DFT results

Q: What does HSE06 give for tetragonal BAl4As4Sb (I-4m2, no. 119) (+1.5% shear strain between [100] and [001])?
A: The computed band gap is 0.97 eV.

Task: estimate the r²SCAN result for cubic Hf2PtCu (Fm-3m, no. 225).
Answer: computed band gap 0.00 eV

Q: What does HSE06 give for rutile-type magnesium hydride?
A: The computed band gap is 4.85 eV.

Task: estimate the HSE06 result for NaPaPuS4 (Imma).
Answer: computed band gap 1.63 eV

In experiments on Zn0.40Cd0.60Te (alloy, F-43m), the band gap is 1.84 eV (film, 4.5 K, exciton photoluminescence plus binding energy).
Q: What does HSEsol give for rhombohedral Cd3Zn2Te5 (R3m, no. 160) (-1.5% uniaxial strain along [11-20])?
A: The computed band gap is 1.55 eV.

Task: estimate the HSE06 result for monoclinic Cd3SSeTe (010) (Cc, no. 9) (3.8 Å film).
Answer: computed band gap 2.69 eV

Task: estimate the r²SCANh result for trigonal Hf8Si(CN2)3N10 (P-3m1, no. 164).
Answer: computed band gap 2.21 eV

Task: estimate the HSE06 result for tetragonal SrMoS4 (I41/amd, no. 141).
Answer: computed band gap 1.84 eV

Q: What does PBEsol give for the (001) facet of roterbärite (CuPdBiSe3) (13.3 Å film)?
A: The computed band gap is 0.44 eV.

Task: estimate the r²SCANh result for tetragonal Rb2BaMgSb2 (P-4m2, no. 115).
Answer: computed band gap 1.35 eV

Q: What does HSE06 give for cubic Hf3Ni3Sb4 (I-43d, no. 220)?
A: The computed band gap is 0.78 eV.

Task: estimate the r²SCAN+rVV10 result for tetragonal Y8InSe4 (I4/m, no. 87).
Answer: computed band gap 0.00 eV

Q: What does r²SCAN give for rhombohedral bismuth orthoborate (BiBO3) (R3m, no. 160)?
A: The computed band gap is 3.48 eV.

Task: estimate the LDA result for tetragonal CsCdBi (P4/nmm, no. 129).
Answer: computed band gap 0.00 eV

Task: estimate the WC result for hexagonal CaRh3Si2 (P6/mmm, no. 191).
Answer: computed band gap 0.00 eV

Task: estimate the HSE06 result for AgH2PO4 (Fdd2) (on the lattice of KH2PO4).
Answer: computed band gap 4.39 eV

Q: What does HSE06 give for orthorhombic RaPb(SO4)2 (Pmc21, no. 26)?
A: The computed band gap is 6.17 eV.

Task: estimate the evGW0 result for orthorhombic Cd2ZnS3 (Imm2, no. 44).
Answer: computed band gap 2.75 eV

Q: What does PBEsol give for Ga2B4As3Sb3 (P3m1) (+2% biaxial strain in the (0001) plane)?
A: The computed band gap is 0.00 eV.

Q: What does HISS give for orthorhombic La2RuPd (Amm2, no. 38)?
A: The computed band gap is 0.00 eV.

Q: What does HSE06 give for Ba2AlTaO6 (Fm-3m)?
A: The computed band gap is 5.17 eV.

Q: What does HSE06 give for monoclinic AlAsS3 (C2/m, no. 12)?
A: The computed band gap is 2.00 eV.

Task: estimate the r²SCAN+U result for monoclinic LaNbVO6 (C2, no. 5).
Answer: computed band gap 1.42 eV

Task: estimate the SOGGA11 result for Hg3ZnS4 (Amm2).
Answer: computed band gap 0.75 eV